Simulation summary

We ran r²SCAN+U on 9R-BaMnO3 (R-3m) and found that its mean atomic volume is 13 Å³/atom. In experiments on BaMnO3 (R-3m), the volume is 12.93 Å³/atom (diffraction).
We ran DFT (r2SCAN) on orthorhombic LaPdSn(101) surface (Pnma) (outermost layer La, subsurface LaPdSn) and found that its WF is 2.8 eV.
We ran r²SCAN+rVV10 on Sm2TmIn3Se6 (C2/m) and found that its conduction-band effective mass is 0.72 m_e.
When tetragonal V$_7$Cu (I4/mmm) is calculated with hybrid DFT (HSE06), the min. optical phonon freq. at Γ (imag. as negative) is 92.59 cm^-1.
We ran DFT-PBEsol on tetragonal TiGaSb (P4/nmm) and found that its basal-plane resistivity scaling figure of merit (ρ$_{0λ}$) is 9.897 10⁻¹⁶ Ω m², its ρλ product along [001] is 13.67 10⁻¹⁶ Ω m², its VRH Poisson's ratio is 0.269, its aggregate compressional wave velocity V$_P$ is 4.912 km/s, its transverse elastic wave velocity in the polycrystal is 2.761 km/s and its Debye characteristic temperature from elastic data is 344.7 K.
When tetragonal Sc$_4$ZrN$_5$(310) surface (I4/m) is calculated with DFT (r2SCAN) (remark: on (310), with the saddle 0.10 eV below the gas), the dissociative adsorption barrier of gas-phase NH$_3$ (r2SCAN) is 0.00 eV.
When MgAgZn3 (P21/m) is calculated with DFT (r2SCAN), the hyperbolic spectral bandwidth Δ(ħω) is 0.00 eV and the mean interband ε″ (800–2500 nm) is 56.
We ran r²SCAN+rVV10 on monoclinic K$_2$SmTmTe$_4$ (P2/m) and found that its conduction-band effective mass along b is 0.41 m_e, its electron effective mass along the a axis is 0.47 m_e and its effective electron mass along c* is 0.80 m_e.
We ran r²SCAN+rVV10 on a cubic AuZn (100)/rhombohedral ZnSnO$_3$ (11$\bar{2}$0) stack (remark: this method failed a lab check: work of separation) and found that its work of separation is 2.09 J/m2.
When LaAlGe (I41md) is calculated with DFT (r2SCAN) (remark: may be too low, without LO-TO splitting), the max. phonon frequency is 353 cm^-1.
We ran PET-OMat-S (machine-learned potential) on tetragonal MgCoNi$_2$C (P4/mmm) and found that its min. optical phonon freq. at Γ (imag. as negative) is 144.1 cm^-1.
We ran DFT (r2SCAN) on tetragonal TmBi$_2$O$_4$I (P4/mmm) (600 K) and found that its a-axis lattice thermal conductivity of a single 100 nm grain is 3.0 W/(m·K), its lattice thermal conductivity along the b axis within a single 100 nm grain is 3.0 W/(m·K) and its single-grain lattice thermal conductivity κ$_l$ (c axis, 100 nm grain) is 0.58 W/(m·K).